Computed values

With PET-OMat-S (machine-learned potential), we obtain for Ti3CdN in Pm-3m a bulk elastic modulus of 148 GPa. Calculations on WSiC2 in P-4m2 with DFT-PBEsol yield a bulk elastic modulus of 223 GPa. Calculations on CsNa3F4 in Pm-3m with DFT-PBEsol yield a bulk elastic modulus of 35 GPa. With DFT-r2SCAN, we obtain for gadolinium arsenide (GdAs) in Fm-3m, No. 225 a bulk elastic modulus of 78 GPa. Calculations on ordered BaAl0.5Ga0.5SiH in Cm, No. 8 with PET-OMAD-S (machine-learned potential) yield a bulk elastic modulus of 49 GPa. With r²SCAN+rVV10, we obtain for Nd2HgO4 in C2/m, No. 12 a bulk elastic modulus of 113 GPa. In experiments on Mg3Sb2 (P-3m1), the bulk modulus is 36.4 GPa (resonant ultrasound spectroscopy). With DFT-PBEsol, we obtain for magnesium antimonide (Mg3Sb2) in P-3m1, No. 164 a bulk elastic modulus of 45 GPa. When unstrained AlP (F-43m) is measured, the bulk modulus is 95 GPa. With DFT-PBEsol, we obtain for zinc-blende aluminium phosphide ((001) biaxial strain, ε = +2.4%) a bulk elastic modulus of 79 GPa. With DFT-PBE, we obtain for La3V2N6 in I4/mmm a bulk elastic modulus of 154 GPa. With PET-OMAD-S (machine-learned potential), we obtain for CaAuBi in F-43m, No. 216 a bulk elastic modulus of 54 GPa. Calculations on WMo2Rh6Zn in Amm2 with DFT-r2SCAN yield a bulk elastic modulus of 270 GPa. Calculations on SrMgSnF6 in Pmn21 with r²SCAN+rVV10 yield a bulk elastic modulus of 35 GPa. With DFT-r2SCAN, we obtain for WCu2Pt in P4/mmm, No. 123 a bulk elastic modulus of 218 GPa. Calculations on KTa(PO4)2 in C2/m with DFT-r2SCAN yield a bulk elastic modulus of 34 GPa. Calculations on Mg2AlB2 in P-6m2 with DFT-r2SCAN yield a bulk elastic modulus of 90 GPa. Experiment gives BiFeO3 (R3c) a bulk modulus of 100 GPa (powder, synchrotron XRD in a diamond anvil cell at room temperature). Calculations on BFO (BiFeO3) in R-3, No. 148 with r²SCAN+U yield a bulk elastic modulus of 35 GPa.